Simulation summary

Pt(001) on BeO(11−20) (wurtzite structure) by r2SCAN+rVV10 (remark: this method failed a lab check: a work of adhesion's change between two substrates) -> work of separation 0.81 J/m², work of adhesion (at most twice the metal's surface energy) 0.81 J/m², contact angle 132 degrees
intermetallic YSc₂In (Immm, No. 71) by DFT-r2SCAN -> interband ε2 (0.5 eV) 50, interband ε2 (0.75 eV) 41, interband ε2 (1 eV) 29, interband ε2 (1.25 eV) 20, interband ε2 (1.5 eV) 18, interband ε2 (2 eV) 18
molybdenum zinc nitride Mo₃Zn₂N (P4₁32, No. 213) by DFT-r2SCAN -> interband ε2 (0.5 eV) 91, interband ε2 (0.75 eV) 92, interband ε2 (1 eV) 58, interband ε2 (1.25 eV) 39, interband ε2 (1.5 eV) 25, interband ε2 (2 eV) 23
orthorhombic Ca₂Si(001)/tetragonal Sr₃Ti₂O₇(001) interface by r2SCAN+rVV10 -> work of separation 0.93 J/m², shortest distance across 2.23 Å, interface dipole 1.40 eV
GeP₂Se₆ (R3, No. 146) by r2SCAN and r2SCAN+rVV10 -> refractive indices for light polarised (across c) 3.355, refractive indices for light polarised (along c) 2.633
amorphous SnO₂-GeO₂-Ga₂O₃-HfO₂ (29 mol% GeO₂, 9.7 mol% HfO₂ and 7.5 mol% Ga₂O₃, balance SnO₂) by r2SCAN+rVV10 (remark: a learned potential made the glass) -> density 6.138 g/cm³, Young's modulus 109 GPa, mean coordination of the cations 5.45, mean bond length 1.999 Å, formation energy -1.92 eV/atom
filled skutterudite TbFe₄P₁₂ by DFT-r2SCAN -> absorption of a small sphere in water (400 to 700 nm) 5.2 μm²/μm³, absorption of a small sphere in water (700 to 1350 nm) 0.86 μm²/μm³
TeO₂ (Pnma, No. 62) by DFT-HSE06 -> electronic permittivity 4.96, refractive index 2.23, birefringence 0.549, reflectance below the gap 0.145, electronic polarisability 5.77 Å³ per formula unit [expt.: TeO2 (alpha, tetragonal paratellurite, P41212): electronic permittivity = 5.38 (single crystal, along c, 300 K, FT-IR reflectance); TeO2 (amorphous): refractive index = 2.239 (at 486.1 nm, ellipsometry); TeO2 (tellurite, Pbca): size of the birefringence = 0.35 (single crystal, at 671 nm)]
intermetallic Nb₂V₂W₃ (C2/m, No. 12) by DFT-r2SCAN -> quadrupole coupling size (V) 0.368 MHz, highest NQR line (V) 0.078 MHz
Ca₂Mn(BO₃)₂ (P1̄, No. 2) by r2SCAN+U shifted to the HSE06 gap -> refractive index at 589 nm (at 45° from c) 1.75, refractive index at 589 nm (at 15° from b) 1.80, refractive index at 589 nm (at 22° from a) 1.81
Rb2TaSI5 (I4mm), on the lattice of Rb2TaSBr5 by rSCAN -> calculated smallest direct gap 0.836 eV
CuHSe (Ama2, No. 40) by optB88-vdW -> hole mass (harmonic mean over directions) 0.259 m_e
barium titanium oxide Ba₃TiO₅ (I4/mcm, No. 140) by DFT-r2SCAN (remark: has imaginary modes) -> most imaginary phonon frequency -94 cm-1, highest phonon frequency 799 cm-1, highest longitudinal phonon frequency at gamma 798 cm-1
intermetallic Ir₂InGa₂ (I4/mmm, No. 139) by DFT-r2SCAN -> field gradient Vzz (In) 10.4 ×10²¹ V/m², field gradient's asymmetry (In) 0.00, quadrupole coupling size (In) 194 MHz, highest NQR line (In) 32.3 MHz, field gradient Vzz (Ga) -2.77 ×10²¹ V/m², field gradient's asymmetry (Ga) 0.00
intermetallic Mg₂Au₂AlGa (P4̄m2, No. 115) by BEEF-vdW -> density of states within about 0.4 eV of the Fermi level 0.394 states/eV per atom, highest zone-centre vibration of the computed cell 252.8 cm⁻¹, energy of mixing from MgAuGa and MgAuAl in the F-43m structure -1.643 meV/atom
YIrPdSi2 (I-4m2) by DFT-r2SCAN -> states at the Fermi level per eV per atom of its element (Y 4d) 0.53, states at the Fermi level per eV per atom of its element (Ir 5d) 0.68, states at the Fermi level per eV per atom of its element (Pd 4d) 0.39, states at the Fermi level per eV per atom of its element (Si 3p) 0.27
In₃Al₂Sb₂As₃ (R3m, No. 160) by DFT-PBEsol -> lowest optical phonon at the zone centre (negative if imaginary) 28.27 cm⁻¹
tetragonal LuPO₄(100)/cubic Ge(111) interface by r2SCAN+rVV10 -> work of separation 0.750 J/m², shortest distance across 2.02 Å, interface dipole -0.554 eV
Fe2CoAl (P4/nmm) by DFT-r2SCAN -> largest atomic moment 2.79 μB, magnetisation 1.55 T, size of the spin polarisation at Fermi level 20 %, lead of parallel spins over the best other order 112 meV per magnetic atom
NiCr₂V₃(PO₄)₆ (P1, No. 1) by r2SCAN+U -> elastic constant (C11) 226 GPa, elastic constant (C12) 114 GPa, elastic constant (C13) 113 GPa, elastic constant (C22) 236 GPa, elastic constant (C23) 133 GPa, elastic constant (C33) 247 GPa
Sr₃Si₂P₄ (C2/c, No. 15) by r2SCAN+rVV10 and r2SCAN -> electron Frohlich coupling 0.907, electron polaron binding 28 meV, electron polaron mass 0.49 m_e, hole Frohlich coupling 1.57, hole polaron binding 50 meV, hole polaron mass 1.9 m_e
Co₂Sb₃Te (Pm, No. 6) by DFT-r2SCAN -> reflectance (450 nm) 54 %, reflectance (550 nm) 53 %, reflectance (633 nm) 51 %, reflectance (650 nm) 50 %
potassium iridium oxide KIrO₂ (P3̄m1, No. 164) by DFT-PBEsol -> static dielectric constant 11
lanthanum nickel indium oxide La₂NiInO₆ (Pc, No. 7) by r2SCAN+U (remark: the magnetic order is undecided) -> largest atomic moment 1.44 μB, magnetisation 0.09 T, size of the spin polarisation at Fermi level 100 %, lead of parallel spins over the best other order 0.0 meV per magnetic atom